DFT results

Experiment gives MgSiO3 (R-3) a linear thermal expansion coefficient of 8.13 10⁻⁶/K (298 to 876 K, X-ray cell volumes), a linear thermal expansion coefficient of 10 10⁻⁶/K (ilmenite, along c, 298 to 876 K) and a heat capacity of 78 J/(mol K) (ilmenite, 300 K). Experiment gives MgSiO3 (enstatite, Pbca) a Grüneisen parameter of 1.23 (300 K).
Q: What does PBEsol give for magnesium metasilicate ilmenite (MgSiO3)?
A: The lowest ω_opt(Γ) (< 0 if imaginary) is 282.5 cm^-1, the isotropically averaged linear thermal expansion coefficient (TEC) at 300 K is 6.564 ×10⁻⁶ K⁻¹, the CTE perpendicular to c at 300 K is 5.619 ×10⁻⁶ K⁻¹, the linear thermal expansivity along c at 300 K is 8.453 ×10⁻⁶ K⁻¹, the mean Gruneisen parameter ⟨γ⟩ (300 K) is 1.308 and the isobaric heat capacity at 300 K is 80.50 J/(mol K).

Q: What does PBEsol give for Heusler ZrNi2In?
A: The lowest ω_opt(Γ) (< 0 if imaginary) is 106.6 cm^-1, the isotropically averaged linear thermal expansion coefficient (TEC) at 300 K is 11.83 ×10⁻⁶ K⁻¹, the mean Gruneisen parameter ⟨γ⟩ (300 K) is 2.080, the isobaric heat capacity at 300 K is 99.76 J/(mol K) and the S(298.15 K) is 146.64 J/(mol K).

Q: What does PBEsol give for rhombohedral NaInS2 in R-3m, No. 166?
A: The S(298.15 K) is 128.72 J/(mol K).

Task: estimate the harmonic phonons (r2SCAN+U, with PBEsol+U's Born charges) result for monoclinic CeMoBO6 in P21/c, No. 14.
Answer: ⟨ωph⟩ (r2SCAN+U) 452 cm^-1, maximum phonon frequency ω_max calculated with r²SCAN+U 1455 cm^-1, r2SCAN+U ZPE 84.1 meV atom⁻¹ and vibrational heat capacity Cv at 298 K from r2SCAN+U harmonic phonons 154.8 J/(mol K)

Q: What does PBE give for B2 IrAl in Pm-3m, No. 221?
A: The isotropically averaged linear thermal expansion coefficient (TEC) at 300 K is 8.408 ×10⁻⁶ K⁻¹, the mean Gruneisen parameter ⟨γ⟩ (300 K) is 2.119, the isobaric heat capacity at 300 K is 45.98 J/(mol K) and the S(298.15 K) is 56.74 J/(mol K).

Experimentally, SrO (Fm-3m) has a linear thermal expansion coefficient of 13.72 10⁻⁶/K (rock salt, 293 to 593 K, X-ray diffraction), a Grüneisen parameter of 1.694 (rock salt, 298 K, thermodynamic, from expansion, bulk modulus and heat capacity), a heat capacity of 45 J/(mol K) (298 K) and a standard entropy of 54.4 J/(mol K) (298 K).
Q: What does PET-OMAD-S (machine-learned potential) give for rock-salt SrO in Fm-3m?
A: The isotropically averaged linear thermal expansion coefficient (TEC) at 300 K is 12.75 ×10⁻⁶ K⁻¹, the mean Gruneisen parameter ⟨γ⟩ (300 K) is 1.512, the isobaric heat capacity at 300 K is 46.00 J/(mol K) and the S(298.15 K) is 56.62 J/(mol K).

As measured, Ba2MgWO6 (Fm-3m) has a linear thermal expansion coefficient of 11.9 10⁻⁶/K (298 to 1473 K, high-temperature X-ray diffraction).
Task: estimate the PBEsol result for double perovskite Ba2MgWO6 in Fm-3m.
Answer: lowest ω_opt(Γ) (< 0 if imaginary) 118.8 cm^-1, isotropically averaged linear thermal expansion coefficient (TEC) at 300 K 10.41 ×10⁻⁶ K⁻¹, mean Gruneisen parameter ⟨γ⟩ (300 K) 1.687, isobaric heat capacity at 300 K 203.0 J/(mol K) and S(298.15 K) 223.2 J/(mol K)

As measured, NbP (I41md) has a Sommerfeld coefficient of 0.15 mJ/(mol K²) (below 10 K, from the heat capacity, on a single crystal).
Task: estimate the PBEsol with the coupling to phonons result for hexagonal niobium phosphide in P63/mmc, No. 194.
Answer: Sommerfeld coefficient 3.10 mJ/(mol K²)

When ZnO (P63mc) at ambient pressure is measured, the Grüneisen parameter is 0.66 (298 K). When ZnO (wurtzite, P63mc) at ambient pressure is measured, the heat capacity is 40.2 J/(mol K) (298 K). When ZnO (zincite, P63mc) at ambient pressure is measured, the standard entropy is 43.64 J/(mol K) (298 K).
Q: What does PBEsol give for wurtzite ZnO in P63mc (at 12 GPa)?
A: The lowest ω_opt(Γ) (< 0 if imaginary) is 71.91 cm^-1, the mean Gruneisen parameter ⟨γ⟩ (300 K) is -0.172, the isobaric heat capacity at 300 K is 38.54 J/(mol K) and the S(298.15 K) is 44.68 J/(mol K).

Q: What does PBEsol, quasi-harmonic to first order, at constant pressure, with the electrons' part, if any give for tetragonal Dy2BiN in P4/nmm, No. 129?
A: The molar heat capacity Cp at 300 K using the PBEsol functional is 92.0 J/(mol K).

When MgF2 (P42/mnm) at ambient pressure is measured, the linear thermal expansion coefficient is 9 10⁻⁶/K (in the basal plane, 300 K), the linear thermal expansion coefficient is 13.42 10⁻⁶/K (along c, 300 K), the Grüneisen parameter is 1.02 (298 K) and the heat capacity is 61.6 J/(mol K) (298 K). When MgF2 (rutile, P42/mnm) at ambient pressure is measured, the linear thermal expansion coefficient is 11 10⁻⁶/K.
Q: What does PBEsol give for rutile MgF2 in P42/mnm (at 6 GPa)?
A: The lowest ω_opt(Γ) (< 0 if imaginary) is 48.71 cm^-1, the isotropically averaged linear thermal expansion coefficient (TEC) at 300 K is 6.478 ×10⁻⁶ K⁻¹, the CTE perpendicular to c at 300 K is 4.094 ×10⁻⁶ K⁻¹, the linear thermal expansivity along c at 300 K is 11.25 ×10⁻⁶ K⁻¹, the mean Gruneisen parameter ⟨γ⟩ (300 K) is 0.788 and the isobaric heat capacity at 300 K is 59.19 J/(mol K).

Q: What does PBEsol, harmonic give for ilmenite-type NiMnO3?
A: The upper bound over lower bound of the lowest phononic bandgap from DFT-PBEsol (taken as 1 without a gap) is 1.03, the phonon zero-point energy (ZPE) with the PBEsol functional is 74.6 meV atom⁻¹, the vibrational entropy at 298 K (PBEsol) is 74.0 J/(mol K) and the isochoric heat capacity at T = 298 K from harmonic lattice dynamics (DFT-PBEsol) is 90.5 J/(mol K).